Computed values

formula & symmetry & case & functional & remark & result & experiment \\
\hline
V$_{2}$NbC$_{2}$ (0001) surface & #166 & - & DFT-r2SCAN & - & surface formation energy 2.28 J/m2 & - \\
In$_{6}$IrSr & #123 & - & DFT-r2SCAN & - & calculated energy gap 0.00 eV & - \\
NiAlIO6 & P42nm & - & DFT-r2SCAN & - & nearest-neighbour bond length d(I–O) 1.88 angstrom; nearest-neighbour bond length d(Al–O) 1.89 angstrom; nearest-neighbour bond length d(Ni–O) 2.01 angstrom & - \\
BiLuO$_{4}$ (010) surface & #13 & d$_{slab}$ = 10.8 Å & PET-MAD-S 1.6 (machine-learned potential) & doubtful: the cells may differ in a second way, such as a distortion that only some of them made, so their differences needn't come from the stated change & surface formation energy 1.20 J/m2 & - \\
erythrite (Co$_{3}$(AsO$_{4}$)$_{2}$·8H$_{2}$O) & - & - & r²SCAN+U+rVV10 & - & arsenic 4p occupation number per atom 1.2; mean energy of the filled arsenic 4p states measured from the valence band edge -5.52 eV; oxygen 2p occupation number per atom 5.0; mean energy of the filled oxygen 2p states measured from the valence band edge -4.17 eV & - \\
WFeMg$_{2}$O$_{6}$ & #14 & - & r²SCAN+U shifted to the HSE06 gap & - & calculated absorption threshold measured from the band-gap energy 0.11 eV; direct absorption onset at α = 10 μm⁻¹ 3.44 eV; direct optical absorption coefficient α at λ = 589 nm 0.00 per μm; ideal solar conversion efficiency of a 0.5 micron thick PV cell without phonon-assisted absorption 13.3 % & - \\
ordered Ba$_{3}$Sb$_{0.5}$AsP$_{0.5}$ & #14 & - & r²SCAN+rVV10 & - & electron effective mass m* 0.29 m_e & - \\
12R-PbI$_{2}$ & - & - & r²SCAN+rVV10 & - & distance to the convex hull 0.0 meV atom⁻¹; energy of cohesion 2.74 eV per atom; volumetric mass density 6.01 g/cm3; DFT+SOC formation energy -0.645 eV per atom & PbI2 (P-3m1): cohesive energy = 2.02 eV per atom (heats of formation), density = 6.16 g/cm³ (specific gravity), formation enthalpy = -175.5 kJ/mol, or -0.6063 eV/atom (standard enthalpy quoted from a thermochemical table) \\
Sc4Ru7Si6 & Im-3m & - & DFT-r2SCAN & - & bare Drude plasma energy 2.28 eV; lowest plasmon energy ħω_pl 19.72 eV; fraction of incident sunlight absorbed by an opaque specimen 46 %; luminous transmittance T$_{lum}$ for a 10 nm thin film 20 %; average interband dielectric loss factor ε″ over the 800–2500 nm band 34 & - \\
VMo$_{2}$Si$_{2}$ & #127 & - & DFT-r2SCAN & - & formation energy from the elements -0.35 eV per atom & - \\
K3U2Se6 & R-3c & - & DFT-HSE06 & - & calculated energy gap 1.26 eV & - \\
FeNb$_{2}$Si$_{2}$ & #71 & - & DFT-r2SCAN & - & m(Fe) 1.90 μ_B & - \\
Pd$_{4}$NiLa$_{2}$As$_{3}$ & #115 & - & DFT-r2SCAN & - & EFG V$_{zz}$ (La) -1.07 ×10²¹ V/m²; EFG asymmetry parameter η at the La site 0.98; magnitude of e²qQ/h at the La site 5.34 MHz; highest pure quadrupole resonance frequency of lanthanum 1.03 MHz; EFG V$_{zz}$ (Ni) -2.32 ×10²¹ V/m²; EFG asymmetry parameter η at the Ni site 0.00 & - \\
Al$_{2}$ZnAu$_{2}$ & #59 & - & DFT-r2SCAN & - & cell volume per atom 17.2 Å³ per atom & - \\
FeO$_3$Tl & R-3 & [1-100]–[11-20] shear strain: +0.75% & DFT (LDA) & - & net magnetization 0.00 μB per atom & - \\
P-3m1 HfS2(0001) on P63/mmc WSe2(0001), fit 2 & - & - & r²SCAN+rVV10 & - & W$_{sep}$ 0.277 J/m2; smallest cross-interface atomic separation 3.42 angstrom; interface dipole 0.142 eV & - \\
TiNaCsO$_{3}$ & #63 & Ga substituting for Ti, substituted fraction x = 1/8 & GW (G0W0@r²SCAN) & - & calculated largest eigenvalue gap in the neighborhood of the Fermi level 4.156 eV; calculated energy of the lowest unoccupied state relative to the highest occupied state 1.698 eV & - \\
Sc2Zr8O19 & P-4m2 & (001) surface & band alignment in G0W0 (on r²SCAN's bands) & about 1.1 eV more on a face of like energy; a learned potential puts a cut that couldn't be used 0.24 J/m² lower; the crystal distorts in a learned potential & ionisation energy of the most stable surface (G₀W₀) 7.48 eV; surface EA (G0W0) 2.68 eV & - \\
C$_{2}$H$_{2}$N$_{8}$O$_{3}$Pb & #15 & - & r²SCAN+rVV10 and r²SCAN & - & Fröhlich polaron constant α of conduction electrons 7.67; valence-band Fröhlich constant 11.2; mean polar LO phonon energy 22 meV & - \\
BaSbAs$_{2}$ & #12 & - & r²SCAN+rVV10 & - & shear modulus G 24.5 GPa; tensile modulus 60.7 GPa; transverse contraction ratio 0.24; volumetric mass density 5.73 g/cm3; bulk modulus 38.8 GPa; universal anisotropy 0.34 & - \\
ZnAu$_{4}$Sc$_{3}$ & #123 & - & DFT-r2SCAN & - & abs. cross section per particle volume (small sphere in water, 400–700 nm) 22 μm²/μm³; abs. cross section per particle volume (small sphere in water, 700–1350 nm) 7.6 μm²/μm³ & - \\
Rb2GeTeS2 & C2/m & - & r²SCAN+rVV10 & - & Bader volume averaged over Rb sites 29.6 Å³; Bader volume averaged over Ge sites 15.5 Å³; Bader volume averaged over Te sites 51.5 Å³; Bader volume averaged over S sites 36.6 Å³ & - \\
YPd7Ge2 & I4/mmm & - & DFT-r2SCAN & - & DOS at the Fermi level 0.27 per eV per atom & - \\
Ta$_{4}$BTe$_{8}$ & #55 & - & r²SCAN+rVV10 & - & optical dielectric constant (real part, 633 nm) 10; Im(ε) at 633 nm 8.9 & - \\
Re2N & P63/mmc & - & rev-vdW-DF2 & with spin-orbit coupling & signed distance to the hull of all other phases (positive above) 42 meV atom⁻¹ & - \\
InScSr$_{2}$S$_{5}$ & #36 & - & DFT-r2SCAN & - & mean polar LO phonon energy 33 meV & - \\
AgK$_{2}$Sb & #63 & - & r²SCAN+rVV10 & - & elastic tensor component C$_{44}$ 20.5 GPa; elastic tensor component C$_{55}$ 8.0 GPa; elastic tensor component C$_{66}$ 4.7 GPa & - \\
IrAgCuBr$_{6}$ & #146 & +1.2% biaxial strain parallel to (0001) & HSE06+D3(BJ) & - & net magnetization 0.11 μB per atom & - \\
Sc$_{2}$PtO$_{4}$ & #71 & spin-paired calculation & DFT-r2SCAN & - & cell volume per atom 12.6 Å³ per atom & - \\
Co$_{4}$TiSc & #216 & - & DFT-r2SCAN & - & EFG V$_{zz}$ (Sc) 0.00 ×10²¹ V/m²; EFG V$_{zz}$ (Ti) 0.00 ×10²¹ V/m²; EFG V$_{zz}$ (Co) -5.86 ×10²¹ V/m²; EFG asymmetry parameter η at the Co site 0.00; magnitude of e²qQ/h at the Co site 59.5 MHz; highest pure quadrupole resonance frequency of cobalt 12.8 MHz & - \\
PdMn$_{6}$Ta & #38 & - & DFT-r2SCAN & - & formation energy from the elements -0.06 eV per atom & - \\
Ga$_{2}$MgSiN$_{4}$ & #121 & Sn substituting for Ga, growth conditions most conducive to defect formation & r²SCAN with HSE06 band edges & further charges may be stable & formation energy at the VBM for charge state +1 -0.63 eV; formation energy at the VBM for charge state -1 7.79 eV & - \\